Ti2Se5 [P2_1/m] was studied in PET-MAD, harmonic, at constant volume, on a structure that the potential relaxed and DFT didn't, where its harmonic phonon heat capacity at 298 K calculated with a machine-learned potential equals 164.5 J/(mol K). Within r2SCAN, pyrite-type RuS2 [Pa-3] (at 9 GPa) is found to have a wavenumber of the lowest-lying optical phonon at the Brillouin zone centre (negative if imaginary) of 186.9 cm^-1, an orientation-averaged linear thermal expansion coefficient α_L(300 K) of 4.986 ppm/°C, a Grüneisen constant γ at 300 K of 1.438, a constant-pressure heat capacity at 300 K of 60.87 J/(mol K) and a S(298.15 K) of 52.74 J/(mol K). Measurements on RuS2 (Pa-3) at ambient pressure find a heat capacity of 60.81 J/(mol K) (powder, 298.15 K, adiabatic calorimetry). Measurements on RuS2 (pyrite type, Pa-3) at ambient pressure find a standard entropy of 54.4 J/(mol K) (298 K). Within r2SCAN, a-Hf58Cu42 (remark: a learned potential made the glass) is found to have a vibrational entropy at 300 K of 4.91 k_B per atom and an energy of zero-point motion of 23.5 meV/atom. Within r2SCAN, Y4Ni13C4 [Cmmm] is found to have a hull distance of 8 meV/atom, an atomisation energy per atom of 5.45 eV per atom, a density of states at the Fermi level of 0.44 per eV per atom, an unrenormalized Sommerfeld coefficient γ_0 of 21.8 mJ/(mol K²) and a mass density of 7.27 g/cm^3. CaTaNb2O8 [Cmmm] was studied in r2SCAN, where its hull distance equals 83 meV/atom, its atomisation energy per atom equals 6.82 eV per atom, its density of states at the Fermi level equals 0.03 per eV per atom, its unrenormalized Sommerfeld coefficient γ_0 equals 0.8 mJ/(mol K²), its mass density equals 5.97 g/cm^3 and its formation energy with SOC equals -3.021 eV per atom. ZnGa3Sn [P21/m] was studied in r2SCAN, where its hull distance equals 103 meV/atom, its atomisation energy per atom equals 2.55 eV per atom, its density of states at the Fermi level equals 0.33 per eV per atom, its unrenormalized Sommerfeld coefficient γ_0 equals 3.95 mJ/(mol K²), its mass density equals 6.55 g/cm^3 and its formation energy with SOC equals 0.103 eV per atom. NbAs [P-6m2] was studied in r2SCAN, where its isochoric heat capacity C_V at T = 50 K equals 7.6 J/(mol K), its isochoric heat capacity C_V at T = 100 K equals 25.8 J/(mol K), its isochoric heat capacity C_V at T = 200 K equals 41.4 J/(mol K), its isochoric heat capacity C_V at T = 298 K equals 45.8 J/(mol K), its isochoric heat capacity C_V at T = 600 K equals 48.8 J/(mol K) and its isochoric heat capacity C_V at T = 1000 K equals 49.4 J/(mol K). As measured, NbAs (Weyl semimetal phase, I41md) has a heat capacity of 46.08 J/(mol K) (single crystal, 300 K, thermal relaxation calorimetry). Within r2SCAN, Y6Ge2AsS3 [C2/m] is found to have a hull distance of 16 meV/atom, an atomisation energy per atom of 5.52 eV per atom, a density of states at the Fermi level of 0.17 per eV per atom, an unrenormalized Sommerfeld coefficient γ_0 of 4.9 mJ/(mol K²) and a mass density of 5.02 g/cm^3. melt-quenched amorphous Si0.15B0.1C0.43H0.32 (density 2.327 g/cm³) was studied in r²SCAN+rVV10 (remark: a learned potential made the glass), where its vibrational entropy at 300 K equals 0.757 k_B per atom and its energy of zero-point motion equals 186 meV/atom. MgRh2Zn6 [C2/m] was studied in r2SCAN, where its hull distance equals 82 meV/atom, its atomisation energy per atom equals 2.69 eV per atom, its density of states at the Fermi level equals 0.31 per eV per atom, its unrenormalized Sommerfeld coefficient γ_0 equals 6.66 mJ/(mol K²) and its mass density equals 8.21 g/cm^3. Within r2SCAN, SrFe4Si6 [I-42m] is found to have a hull distance of 224 meV/atom, an atomisation energy per atom of 4.51 eV per atom, a density of states at the Fermi level of 0.07 per eV per atom, an unrenormalized Sommerfeld coefficient γ_0 of 1.9 mJ/(mol K²) and a mass density of 5.00 g/cm^3. NaGdGeO4 [Pnma] was studied in r2SCAN, where its isochoric heat capacity C_V at T = 50 K equals 24.5 J/(mol K), its isochoric heat capacity C_V at T = 100 K equals 65.1 J/(mol K), its isochoric heat capacity C_V at T = 200 K equals 112.7 J/(mol K), its isochoric heat capacity C_V at T = 298 K equals 136.5 J/(mol K), its isochoric heat capacity C_V at T = 600 K equals 162.4 J/(mol K) and its isochoric heat capacity C_V at T = 1000 K equals 170.1 J/(mol K). Y3GaSi3 [Imm2] was studied in r2SCAN, where its hull distance equals 13 meV/atom, its atomisation energy per atom equals 4.99 eV per atom, its density of states at the Fermi level equals 0.36 per eV per atom, its unrenormalized Sommerfeld coefficient γ_0 equals 5.88 mJ/(mol K²) and its mass density equals 4.75 g/cm^3. Within r²SCAN+rVV10, harmonic, at constant volume, Y3Ag4Ge4 [Immm] is found to have a harmonic heat capacity C_V at 298 K (r2SCAN) of 264 J/(mol K). Within PBEsol+DMFT, Co3Pt4Cu5 [P3m1] (-1.5% uniaxial strain parallel to [11-20]) is found to have a coefficient of the T-linear term in the electronic heat capacity of 117.91 mJ/(mol K²). Within r²SCAN, harmonic, LaAuGe [P63mc] (element: Au) is found to have an upper-to-lower edge frequency ratio of the lowest phonon band gap (r2SCAN, 1 if no gap) of 1.22, a r2SCAN ZPE of 20.1 meV/atom, a vibrational entropy S_vib at 298 K (r2SCAN) of 132.6 J/(mol K), an average vibrational frequency of Au (r2SCAN) of 79 cm^-1, a ⟨F⟩_Au (r²SCAN) of 89 N/m and an RMS displacement of Au along one axis at 0 K (r2SCAN) of 0.0355 angstrom. Within PBEsol+DMFT, Fe2SnSi3 [I4mm] is found to have a coefficient of the T-linear term in the electronic heat capacity of 4.086 mJ/(mol K²). Within r²SCAN+U, harmonic, at constant volume, LiCuO2 [P2_1/c] is found to have a phonon heat capacity at 298 K in the harmonic approximation (r2SCAN+U) of 75.6 J/(mol K). SrYRh2 [P4/mmm] was studied in r2SCAN, where its hull distance equals 100 meV/atom, its atomisation energy per atom equals 4.70 eV per atom, its density of states at the Fermi level equals 0.41 per eV per atom, its unrenormalized Sommerfeld coefficient γ_0 equals 3.92 mJ/(mol K²) and its mass density equals 7.37 g/cm^3. rock-salt MnN [Fm-3m] was studied in r2SCAN, where its isochoric heat capacity C_V at T = 50 K equals 3.0 J/(mol K), its isochoric heat capacity C_V at T = 100 K equals 14.4 J/(mol K), its isochoric heat capacity C_V at T = 200 K equals 32.4 J/(mol K), its isochoric heat capacity C_V at T = 298 K equals 40.4 J/(mol K), its isochoric heat capacity C_V at T = 600 K equals 47.2 J/(mol K) and its isochoric heat capacity C_V at T = 1000 K equals 48.8 J/(mol K). Within PBEsol+DMFT, BaLuCuNiO5 [P4mm] is found to have a coefficient of the T-linear term in the electronic heat capacity of 32.967 mJ/(mol K²). Within PBEsol+DMFT, the (10-11) face of Ni2AuSn2Sb2 [R-3m] (7.3 Å thick film) is found to have a coefficient of the T-linear term in the electronic heat capacity of 8.575 mJ/(mol K²). Within r²SCAN, harmonic, Sc5S6 [C2/m] is found to have an upper-to-lower edge frequency ratio of the lowest phonon band gap (r2SCAN, 1 if no gap) of 1.06, a r2SCAN ZPE of 43.3 meV/atom and a vibrational entropy S_vib at 298 K (r2SCAN) of 276 J/(mol K). HfZrCo2 [Cmcm] was studied in r2SCAN, where its hull distance equals 2 meV/atom, its atomisation energy per atom equals 5.74 eV per atom, its density of states at the Fermi level equals 0.45 per eV per atom, its unrenormalized Sommerfeld coefficient γ_0 equals 4.24 mJ/(mol K²), its mass density equals 9.92 g/cm^3 and its formation energy with SOC equals -0.368 eV per atom.